formula	space group	system	measured	functional	volume [Å³ per atom]
TiIr7	Fm-3m	-1% biaxial strain in the (001) plane	-	GFN1-xTB (tight binding)	14.8
KPu2Br5	Immm, No. 71	-	-	r2SCAN+rVV10	30.2
potassium zirconate	Pnma, No. 62	-	volume = 18.20 Å³/atom (diffraction)	DFT-r2SCAN	17.8
Ba4La2Ti3Nb2O18	R-3m	-	-	DFT-r2SCAN	13.3
Tl5MnCl8	Cmmm, No. 65	-	-	r2SCAN+U+rVV10	34.8
TiTaSi2Sb2	P4mm, No. 99	-	-	DFT-r2SCAN	18.0
Cu2InGaS4	I-42m	-	-	r2SCAN+rVV10	19.6
CuTaWO7	P-1, No. 2	-	-	r2SCAN+rVV10	11.0